1. cubic Ir₂Lu in Fd-3m: r2SCAN+D3 a-axis lattice constant 7.434 Å [experiment: a = 7.453 Å (diffraction)]
2. delafossite YCuO2 in R-3m, Ga substituting for Cu, 1 in 13: HSE06 a-axis lattice constant 3.533 Å, cell length c 17.06 Å, mean dopant–neighbour distance over the 2 closest atoms 1.932 Å, relative change in volume per atom 0.150 %
3. MgZn4SSe4 in I-4m2, +2% uniaxial strain along [001]: HSE06 a-axis lattice constant 3.992 Å, cell length c 29.13 Å, D_calc 4.534 g/cm^3, mean NN distance 2.455 Å, shortest Se–neighbor distance in the first coordination shell 2.469 Å, maximum distance from Se to its first-shell neighbors 2.559 Å
4. 3R-silver gallate: revPBE a-axis lattice constant 3.060 Å, cell length c 18.917 Å [experiment: a = 2.989, c = 18.523 Å (3-layer polytype, powder XRD)]